* Sr2Sc2O5 [P4/mmm, tetragonal], -3% strain along [100], no Poisson relaxation: GGA-PBEsol computed minimum direct band gap 2.084 eV
* Pb2CdSSe2 [Imm2]: PBE0 computed minimum direct band gap 2.279 eV
* α-Ga2O3 [R-3c]: HSEsol computed minimum direct band gap 4.802 eV [experimental value: smallest direct gap = 5.32 eV (corundum)]
* KYTe2 [R3m, rhombohedral]: HSE computed minimum direct band gap 2.874 eV
* BaSnSSe [Pmm2, orthorhombic]: B1WC computed minimum direct band gap 1.051 eV
* magnesium oxide, -0.8% axial strain in the [110] direction: DFT-LDA computed minimum direct band gap 4.726 eV [experimental value: unstrained MgO (magnesia, Fm-3m): band gap = 7.8 eV]
* C18H14O2Se2 [P-1, triclinic]: HSE06+D3(BJ) computed minimum direct band gap 1.482 eV
* yttrium orthoaluminate [R32, rhombohedral]: DFT-LDA computed minimum direct band gap 4.164 eV
* NaTlO [Pmmn]: vdW-DF-C09 computed minimum direct band gap 1.306 eV
* C4H5N3O5 [P-1, triclinic]: rVV10 computed minimum direct band gap 2.479 eV
* HgV2O6 [C2/m]: HSE computed minimum direct band gap 4.252 eV
* C5H4I2OS2 [C2/c]: r²SCAN+D3(BJ) computed minimum direct band gap 2.148 eV
* Cs2KHS2O8 [C2/m, monoclinic]: GW (G0W0@HSE06) computed minimum direct band gap 8.809 eV
* Rb2SeBr4 [I4/mmm, tetragonal], under biaxial strain of +1% in the (110) plane: GW (G0W0@PBE) computed minimum direct band gap 3.909 eV
* KHgF3 [Pm-3m, cubic]: SCAN computed minimum direct band gap 3.857 eV
* Ba2ScSbO6 [Fm-3m, cubic]: B3PW91 computed minimum direct band gap 5.533 eV [experimental value: band gap = 4.2 eV (powder, diffuse reflectance)]
* AlB4N5 [I-4m2, tetragonal], under biaxial strain of -0.5% in the (100) plane: GGA-PBEsol computed minimum direct band gap 3.480 eV
* ScGa3Al3N7 [Cm, monoclinic], -4.5% strain along [010], no Poisson relaxation: HSE computed minimum direct band gap 4.159 eV
* C6H15N3O7 [P2_1, monoclinic]: DSH computed minimum direct band gap 8.781 eV
* C6H4BrNO [P2_1, monoclinic]: evGW0@r²SCAN computed minimum direct band gap 2.624 eV
* Hf2SnS6 [P-31m, trigonal]: HSE06+D3 computed minimum direct band gap 1.918 eV, hole conductivity effective mass (directional harmonic mean) 0.858 m0
* B4NP2As [P3m1, trigonal], at 10 GPa: HSE computed minimum direct band gap 0.708 eV
* CdHg3S3Te [R3m, rhombohedral]: HSEsol computed minimum direct band gap 0.390 eV
* Pd2TeSeO6 [Cm], +2% uniaxial strain along [010], other dimensions held: HSE computed minimum direct band gap 2.723 eV, hole conductivity effective mass (directional harmonic mean) 2.190 m0
* RbSnAlF6 [P1]: r²SCAN (remark: doubtful: this method may have relaxed the cell to another structure than the given one) computed minimum direct band gap 5.498 eV
* C19H15NO6S4 [P-1, triclinic]: DSH computed minimum direct band gap 2.788 eV
* LiZnPO4 [I-4], (100) surface, 9.5 Å film: HSE computed minimum direct band gap 5.838 eV
* chalcopyrite zinc tin nitride, -1% axial strain in the [001] direction: HSE computed minimum direct band gap 1.185 eV
* Si2CN4 [Aea2, orthorhombic], under biaxial strain of -3% in the (010) plane: WC computed minimum direct band gap 4.213 eV
* HgPb3Se2Te2 [R3m, rhombohedral]: rMGGAC computed minimum direct band gap 1.371 eV
* MgAsP [C222, orthorhombic]: DSH computed minimum direct band gap 1.810 eV, median optical transition energy 4.880 eV
* InAlS3 [P63/mmc], -1% biaxial strain in the (10-10) plane: HSE06@PBE computed minimum direct band gap 2.280 eV